r2SCAN+rVV10, at 300 K with vibrations run on BiSb [R3m] finished: equilibrium volume at 300 K (r2SCAN + phonons) = 33.55 Å³/atom
r2SCAN, at 300 K with vibrations run on TaB [Cmcm] finished: equilibrium volume at 300 K (r2SCAN + phonons) = 11.31 Å³/atom; vs experiment: volume 11.21 Å³/atom (diffraction)
r2SCAN, at 300 K with vibrations run on Mo3Mn3C [Fd-3m] finished: equilibrium volume at 300 K (r2SCAN + phonons) = 13.07 Å³/atom
r2SCAN, at 300 K with vibrations run on α-Ba2ZrF8 finished: equilibrium volume at 300 K (r2SCAN + phonons) = 15.10 Å³/atom
r2SCAN, at 300 K with vibrations run on Sc2Fe3Co [P4332] finished: equilibrium volume at 300 K (r2SCAN + phonons) = 14.61 Å³/atom